First-principles data

HSE06 with spin–orbit coupling predicts that Sc2TeS2 (space group Immm) has an intrinsic a-axis conductivity per unit relaxation time (σa/τ) at T = 900 K of 0.0014 ×10¹⁸ per Ω m s, a ratio of b-axis electrical conductivity to relaxation time at 900 K without doping of 0.00051 ×10¹⁸ per Ω m s and a σcc/τ at zero doping and T = 900 K of 0.00074 ×10¹⁸ per Ω m s.

r²SCAN with spin–orbit coupling gives MnRuRhGa (space group F-43m, cubic) a Rh orbital moment for magnetization along [1 −1 1] of -0.004 μB.

DFT (r2SCAN) predicts that Zr2PdNi3Al2 (space group P3m1, trigonal) has a ΔEf of -0.69 eV per atom.

DFT (r2SCAN) predicts that the 119Sn Mössbauer spectrum of Ca5Ga2Sn (space group I4/mcm) has a Sn IS vs. CaSnO3 or SnO2 of 1.84 mm/s, a QS(Sn) of 0.13 mm/s, a Vzz at the Sn nucleus of -1.52 ×10²¹ V/m² and an asymmetry parameter of the electric field gradient at Sn of 0.00.

PET-OMAD-S (machine-learned potential) gives InGeP (space group P6_3mc, hexagonal) a ΔEf of 0.03 eV per atom.

DFT (r2SCAN) gives β-Mn-type Mo3Al2C a computed energy gap of 0.00 eV. In the lab, it shows a band gap of 0 eV (a metal, no gap).

DFT-LDA gives a thin (001)-oriented layer of MoCoNi2 (t_film ≈ 8 Å, surface ∥ parent {0001}_hex, Pt replacing the outermost Co) a work function of 5.29 eV.

DFT (r2SCAN) predicts that Ba2Pd6GaB (space group R-3m) has a per-atom electron population of the occupied Ga(4p) states of 2.4, a barycentre of the filled part of the Ga 4p band referenced to the Fermi energy of -2.68 eV, a per-atom electron population of the occupied B(2p) states of 2.5 and a barycentre of the filled part of the B 2p band referenced to the Fermi energy of -4.09 eV.

DFT (r2SCAN) predicts that a Ni2AuCu(100) slab (space group I-4m2, tetragonal) (3.7 Å thick) has a density of electronic states g(E) within roughly 0.2 eV on either side of the Fermi level of 0.664 states/eV per atom, a spin polarization ratio near the Fermi energy of -51.58 % and a maximum local spin moment of 0.850 μB.

r²SCAN with spin–orbit coupling predicts that Ag2AuPS4 (space group Fmm2) has a Sa (undoped, 900 K) of -677 μV/K, an intrinsic Sbb(900 K) of -41 μV/K and a thermoelectric power of the undoped crystal parallel to the c axis at 900 K of -582 μV/K.

DFT (r2SCAN) gives Zr4MnPd (space group P4/mcc) a per-atom electron population of the occupied Zr(4d) states of 3.1, a barycentre of the filled part of the Zr 4d band referenced to the Fermi energy of -1.38 eV, a per-atom electron population of the occupied Mn(3d) states of 5.7, a barycentre of the filled part of the Mn 3d band referenced to the Fermi energy of -2.57 eV, a per-atom electron population of the occupied Pd(4d) states of 9.2 and a barycentre of the filled part of the Pd 4d band referenced to the Fermi energy of -3.96 eV.

DFT (r2SCAN) gives a La2MgZnS5(010) slab (space group Cmc2_1, orthorhombic) (top layer S, then S) an isotropic surface stress f (tensile positive) of 0.9 N/m.

DFT (r2SCAN) gives Mn4GaAlC2 (space group P-6m2, hexagonal) a shear modulus of 105 GPa, an E of 260 GPa, a Poisson's coefficient ν of 0.24, a density of 6.26 g/cm3, a bulk modulus B of 166 GPa and a universal anisotropic index of 0.05.

r²SCAN+U predicts that LiLuCu2F8 (space group I422, tetragonal) has a Vzz at the Li nucleus of 0.03 ×10²¹ V/m², an asymmetry parameter of the electric field gradient at Li of 0.00, an unsigned quadrupole coupling constant (QCC) of Li of 0.029 MHz, a highest-frequency Li NQR line of 0.014 MHz, a Vzz at the Lu nucleus of 9.22 ×10²¹ V/m² and an asymmetry parameter of the electric field gradient at Lu of 0.00.

r²SCAN+U gives Sr2MnHfO6 (space group C2/m, monoclinic) (at a temperature of 600 K) a phonon frequency below which 50% of the heat is carried for a grain size of 100 nm of 156 cm-1 and a phonon frequency below which 90% of the heat is carried for a grain size of 100 nm of 407 cm-1.

DFT (r2SCAN) predicts that a LaPd2O4(001) slab (space group I4_1/a, tetragonal) (top layer half a plane of O, then 2 Pd) has a work function of 5.66 eV.